| Formula | Symmetry | Case | measured | Method | Result |
|---|---|---|---|---|---|
| wurtzite BP | - | - | BP (F-43m): band gap = 2.2 eV (powder, optical spectroscopy) | HSE06@PBE | computed electronic band gap 1.7 eV |
| RbZnAlP2 | P63mc | - | - | DFT (r2SCAN) | crystal density 3.48 g/cm^3; decomposition energy (negative if stable) -13 meV per atom; E_coh per atom 3.16 eV per atom |
| hcp TcH | - | element: Tc | - | PET-MAD, harmonic (on a structure that the potential relaxed and DFT didn't) | lowest zone-center optical phonon frequency (MLIP, imaginary shown as negative) 174 cm^-1; ML-potential frequency of the top Gamma-point phonon excluding the LO shift 1066 cm^-1; lowest vibrational wavenumber among modes that double the unit cell (machine-learned force field, negative when imaginary) 133 cm^-1; imaginary soft-mode frequency from an ML potential (most negative value, 0 if none) 0 cm^-1; maximum phonon frequency (machine-learning potential) 1066 cm^-1; average phonon frequency from a machine-learning interatomic potential 483 cm^-1 |
| AuCrS4 | P2/m | - | - | DFT (r2SCAN) | electron density-of-states effective mass 1.11 m₀; electron effective mass in the lightest direction 0.28 m₀; m*e along the heaviest axis 5.64 m₀; CB to CB+1 separation ΔE at the CBM k-point 0.30 eV; hole density-of-states effective mass 0.57 m₀; hole effective mass in the lightest direction 0.39 m₀ |
| Mn2Nb2O9 | P1 | - | - | a Pourbaix diagram (r²SCAN+U, with tabulated energies of ions and oxides) | maximum fraction of atoms other than O and H dissolved or released as gas at pH 0 between 1.23 and 1.8 V 50 %; maximum aqueous decomposition free energy ΔG_pbx between 1.23 and 1.8 V at pH 0 0.14 eV per atom |
| ZrOs | Pm-3m | - | - | DFT (r2SCAN) | D(E) averaged from about 0.2 eV below to about 0.2 eV above EF 0.203 states/eV per atom; unscreened plasma energy averaged over polarisation directions 4.804 eV; bulk resistivity × MFP, directional mean 19.99 10⁻¹⁶ Ω m² |
| TlOsOBr4 | C2/m | - | - | vdW-DF3-opt2 | exfoliation energy per unit area 20.2 meV Å⁻²; monolayer ionization potential 6.14 eV; net magnetic moment per unit area of a freestanding monolayer 0 μB per nm²; computed band gap increase from bulk to freestanding monolayer 0.00 eV; vacuum-level shift from one side of a freestanding layer to the other 0.00 eV |
| rutile VO2 | P42/mnm | (100) surface, thickness t = 9.2 Å | - | SevenNet-0 (machine-learned potential) | E_surf 0.6 J/m2 |
| PtGe | P63mc | - | PtGe (Pnma): band gap = 0 eV (a metal, no gap) | optB88-vdW | computed electronic band gap 0.0 eV |
| Ru2CoSn | Fm-3m | - | - | DFT (r2SCAN) | cell volume per atom 15 Å3/atom |
| Ba3Rh5Ir | P-3m1 | - | - | DFT (r2SCAN) | crystal density 10.18 g/cm^3; E_coh per atom 4.65 eV per atom; D(EF) 0.81 per eV per atom |
| α-Zr | P63/mmc | - | shear modulus = 35 GPa (hcp), Young's modulus = 96 GPa (hcp), C11 = 143.68 GPa (hcp, single crystal, 298 K), C12 = 72.8 GPa (single crystal, ultrasonic) | DFT (PBEsol) | D(E) averaged from about 0.2 eV below to about 0.2 eV above EF 1.127 states/eV per atom; Fermi velocity averaged over the Fermi surface 3.276 10⁵ m/s; G_Hill 32.05 GPa; isotropic Young's modulus in the Voigt–Reuss–Hill (VRH) scheme 86.77 GPa; c11 145.6 GPa; c12 70.26 GPa |